First-principles data

Ti₃RhPd₂ [Pmmm, No. 47]
functional: r2SCAN
atomic volume: 15.2 Å³ per atom

BaSr2CaCl8 [Pmmm]
functional: r2SCAN
r2SCAN gap without SOC: 5.72 eV

TlRuBr6 [C2/m]
functional: r²SCAN+rVV10
atomic volume: 28.9 Å³ per atom

body-centered cubic Ta
functional: r2SCAN
theoretical E_gap with SO coupling: 0.00 eV
measured: band gap = 0 eV (a metal, no gap)